Al3MoRu2 intermetallic [#123]; r2SCAN; formation energy: -0.5 eV/atom
copper chromium selenide (CuCrSe2) [#160]; r²SCAN with spin–orbit coupling; magnetic anisotropy constant: -0.28 MJ/m³; magnetic anisotropy energy: -0.13 meV per magnetic atom
film of MgSe2(100) (Pa-3) on SrMg2Sb2(10-11) (P-3m1); r²SCAN+rVV10 with HSE06 band edges; valence offset (film less substrate): -0.95 eV; conduction offset (film less substrate): 0.42 eV
Cu(100) (Fm-3m)/BaWO4(001) (I4_1/a) interface; r²SCAN+rVV10 with HSE06 band edges (remark: this method failed a lab check: a barrier's change between two metals on one substrate); electron barrier: 1.55 eV; hole barrier: 4.66 eV
cesium magnesium chloride (CsMgCl3) [#194]; HSE06; calculated least direct gap: 6.80 eV; calculated band gap with spin-orbit coupling: 6.80 eV; vs experimental value: band gap = 8.5 eV
Cs4GeSiS6 [Cm]; HSE06; calculated band gap: 3.7 eV
plutonium fluoride (PuF3) [#194]; r2SCAN; sizes of spin moments (with spin-orbit coupling, Pu): 4.31 μB; net spin moment (with spin-orbit coupling): 4.85 μB per formula unit
cerium yttrium plutonium oxide (CeY2PuO8) [#47]; r²SCAN+U; energy above hull: 65 meV/atom; density: 7.51 g/cm³
CuIn2AsTe2 [#119]; r²SCAN+rVV10; vibrational free energy (50 K): 22 meV/atom; vibrational free energy (100 K): 16 meV/atom; vibrational free energy (200 K): -10 meV/atom; vibrational free energy (298 K): -48 meV/atom; vibrational free energy (600 K): -207 meV/atom; vibrational free energy (1000 K): -479 meV/atom
Ca5Si3 on Si(111), with segregated Al; r2SCAN; interface energy: 0.39 J/m²
CaZn3Al intermetallic [#107], at 2 GPa; PBEsol; lowest optical phonon at the zone centre (negative if imaginary): 74.26 cm⁻¹
Tl2AgCuBr5 [Cmc21]; r²SCAN+U+rVV10; states at the Fermi level per eV per atom of its element (Tl 6s): 0.37; states at the Fermi level per eV per atom of its element (Tl 6p): 0.039; states at the Fermi level per eV per atom of its element (Ag 4d): 0.67; states at the Fermi level per eV per atom of its element (Cu 3d): 0.50; states at the Fermi level per eV per atom of its element (Br 4p): 0.55
iron platinum nitride (Fe7PtN2) [#225]; r2SCAN; mean Bader charge (Fe): 0.60 e; mean Bader charge (Pt): -1.16 e; mean Bader charge (N): -1.53 e
Zr6PdBi2 [P-62m], (0001) surface, ending in Zr3Pd over Zr3Bi2; r2SCAN; work function: 3.5 eV
HfRuIrAl [F-43m], at 600 K; r2SCAN; median free path (heat carriers): 39 nm; median speed (heat carriers): 2.7 km/s; median lifetime (heat carriers): 13 ps
monoclinic V2O3; r²SCANh; calculated least direct gap: 1.51 eV; density: 4.97 g/cm³; energy above competing phases: -54 meV/atom; vs experimental value: band gap = 0.6 eV (at an unstated temperature); V2O3 (R-3c): density = 4.87 g/cm³ (293 K)
Ag2Zn7 [Cmcm]; r2SCAN; electrons per atom (filled shells, Ag 4d): 9.9; band centre from the Fermi level (filled shells, Ag 4d): -5.56 eV; electrons per atom (filled shells, Zn 3d): 10; band centre from the Fermi level (filled shells, Zn 3d): -7.92 eV
Hg2Zn5S6Te [#160], Br-for-S substitution (Br(S)) (site 2 of 6), 1 in 18; HSE06; calculated gap between filled and empty levels: 0.000 eV
copper phosphide (Cu3P) [#221]; HSE06 (remark: doubtful: the cell is unstable against strain in DFT); elastic constant C11: 159.9 GPa; elastic constant C12: 9.69 GPa; elastic constant C44: -1.03 GPa
Lu2O2S [#164]; r²SCAN+rVV10; bulk modulus: 141 GPa
La8Ga2Sn [C2/m]; r2SCAN; resistivity times mean free path along worst axis: 39.8 ×10⁻¹⁶ Ω m²
Ga3B2As5 [I-4m2]; PET-MAD-S 1.6 (machine-learned potential); formation energy: -0.2 eV/atom
Yb4Mg4Fe3H22 [P-43m]; r2SCAN; elastic constant (C11): 138 GPa; elastic constant (C12): 38.2 GPa; elastic constant (C44): 52.1 GPa
MgRh3In2 intermetallic [#123]; PBEsol (remark: without LO-TO splitting); highest zone-center phonon frequency: 315 cm-1